Formula & Space group & Case & experiment & Method & Remark & Result \\
\hline
YTlTe2 & R-3m & - & - & PET-OMAD-S (machine-learned potential) & - & elastic stiffness constant C44 27.90 GPa; Voigt-Reuss-Hill Poisson ratio ν_VRH 0.260; polycrystalline longitudinal elastic wave velocity vl 3.002 km s⁻¹; S-wave velocity of the polycrystalline material 1.710 km s⁻¹; θD^el 176.6 K \\
Sn2As12P7 & P-3 & wavelength: 633, thickness: 10 & - & r²SCAN & - & average C_abs/V of a small sphere in water (λ = 400–700 nm) 7.6 μm² per μm³; average C_abs/V of a small sphere in water (λ = 700–1350 nm) 4.1 μm² per μm³; mean imaginary relative permittivity ε″ due to interband transitions in the 800–2500 nm range 9.3 \\
Mg2AlCr3O8 & R-3m & double counting: following, kelvin: 1200 & - & PBEsol+DMFT at 1200 K, paramagnetic & - & charge gap of the paramagnetic DMFT solution 3.1 eV; DMFT long-time local moment along one axis in the paramagnetic state, maximum over sites 2.9 μB; largest equal-time local moment along one axis in DMFT 3.07 μB \\
KCaCl3 & R3c & - & - & DD-RSH-CAM & - & calculated DD-RSH-CAM minimum direct gap minus fundamental gap 0.00 eV \\
TaWS4 & Cm & freestanding sheet, 2-layer slab & - & rev-vdW-DF2 & - & cleavage energy Ecl 0.51 J/m² \\
MoTaW2 & P4/mmm & - & - & PET-OMAD-S (machine-learned potential) & - & bulk modulus 258 GPa \\
Rh2CuAl & P4/mmm & - & - & PET-OMAD-S (machine-learned potential) & - & elastic stiffness constant C44 122.8 GPa; Voigt-Reuss-Hill Poisson ratio ν_VRH 0.320; polycrystalline longitudinal elastic wave velocity vl 5.655 km s⁻¹; S-wave velocity of the polycrystalline material 2.913 km s⁻¹; θD^el 415.7 K \\
HSi2O3Cl & R3 & - & - & r2SCAN+rVV10 & - & E_exf 9.0 meV Å⁻² \\
B2AsSb & P-4m2 & (001)-plane biaxial strain: +2.4% & - & GW (G0W0@PBE) & - & calculated direct band gap 1.055 eV \\
vanadium dioxide & I4/m & - & - & r2SCAN+U & - & maximum local magnetic moment 0.74 μB; saturation magnetization 0.00 T; energy gain of the FM state over the most stable alternative spin configuration -16 meV per magnetic atom \\
ScBiSb2Te6 & - & freestanding sheet, biaxial in-plane strain ε = +0.5% & - & r²SCAN & - & calculated direct band gap 1.325 eV \\
LiCdBS3 & Cc & - & - & r2SCAN+rVV10 & - & formation energy per atom -0.83 eV per atom \\
Li2TcO3 & C2/c & double counting: following, kelvin: 600 & - & PBEsol+DMFT at 600 K & - & magnetic-ion contribution to the states at the poorer edge of the DMFT gap (0 if there is no gap or a wide band sets it) 69 % \\
Ag & Fm-3m & +1.5% biaxial strain in the (001) plane, other dimensions held & - & revPBE & - & c-axis resistivity–mean free path product 8.943 10⁻¹⁶ Ω m²; strain energy per atom 4.620 meV atom⁻¹; average in-plane stress (σxx + σyy)/2 (tensile > 0) 2.499 GPa \\
TaBeGe & P6_3/mmc & - & - & r²SCAN & - & volumetric mass density 10.82 g/cm3; signed distance to the hull of all other phases (positive above) 261 meV atom⁻¹; cohesive energy 5.27 eV per atom; density of states at the Fermi energy 0.35 per eV per atom \\
Ag3Pb(PO4)2 & C2/m & - & - & r²SCAN & - & volume 13.2 Å³/atom \\
Tm2NiAs2 & P6_3/mmc & - & - & r2SCAN, quasi-harmonic to first order & - & r2SCAN-calculated average linear thermal expansivity at room temperature 7.4 ppm/°C; mean αL (r²SCAN, 300–1000 K) 7.8 ppm/°C; average Grüneisen parameter at room temperature (r2SCAN) 1.15; r2SCAN thermal pressure coefficient at room temperature 2.33 MPa/K \\
iron & Fm-3m & - & - & r²SCAN & doubtful & average DOS within approximately ±0.4 eV of the Fermi level 1.562 states/eV per atom \\
BaCaTe2S6 & R3 & start: r²SCAN & - & G0W0@r2SCAN & - & smallest direct quasiparticle gap from G0W0 on top of r2SCAN 2.43 eV; ΔEg (direct minus fundamental, G0W0 from r²SCAN) 0.05 eV \\
cadmium chloride & R-3m & +0.8% [11-20] uniaxial strain & - & PBE+D4 & - & strain energy per atom 0.209 meV atom⁻¹; axial stress under uniaxial loading (tensile positive) 0.328 GPa \\
LiPd2H & I4/mmm & - & - & r²SCAN & - & formation energy per atom -0.33 eV per atom \\
uranyl metaborate & C2 & - & volume 12.88 Å³/atom (296 K, diffraction) & r2SCAN+rVV10 & - & volume 12.5 Å³/atom \\
NaMo3Te3 & P6_3/m & - & - & HSE06 & - & calculated band gap 0.00 eV \\
YAuPb & F-43m & - & - & PBEsol & - & bulk modulus 82 GPa \\
TiRu2Ga & P4/mmm & - & - & PBE & - & formation energy per atom -0.59 eV per atom \\
γ-titanium aluminide & P4/mmm & (001)-plane biaxial strain: -1.5% & - & PBEsol & - & average DOS within approximately ±0.2 eV of the Fermi level 0.898 states/eV per atom; mean Fermi velocity ⟨vF⟩ 3.795 10⁵ m/s; directionally averaged bare plasma frequency 5.085 eV; basal-plane Drude plasma energy ħω_p 5.256 eV; Drude ħω_p (c-axis component) 4.725 eV; direction-averaged resistivity scaling figure of merit (ρ0λ) 8.259 10⁻¹⁶ Ω m² \\
ScZnSi & Pnma & - & - & r²SCAN & - & bulk modulus 102 GPa \\
Ta3TiC4 & Cmmm & - & - & PBEsol & - & volumetric mass density 12.39 g/cm3; average nearest-neighbor distance 2.196 angstrom; unit cell dimension a 6.226 angstrom; b lattice parameter 8.821 angstrom; c 3.118 angstrom; ⟨d⟩ from the Ti site to its 6 NNs 2.190 angstrom \\
RbCuH2 & C2/c & - & - & r²SCAN & - & net spin moment 0.00 μB/atom \\
potassium thioantimonate & I-43m & - & - & r²SCAN & - & volumetric mass density 2.62 g/cm3; signed distance to the hull of all other phases (positive above) 7 meV atom⁻¹; cohesive energy 3.18 eV per atom \\
Ca2TeSe & P4/mmm & - & - & r2SCAN+rVV10 & - & calculated smallest direct gap 1.90 eV \\
GeHf5N8 & I-4 & (001)-plane biaxial strain: -2.25% & - & PBE & - & electron effective mass m* 0.66 m0 \\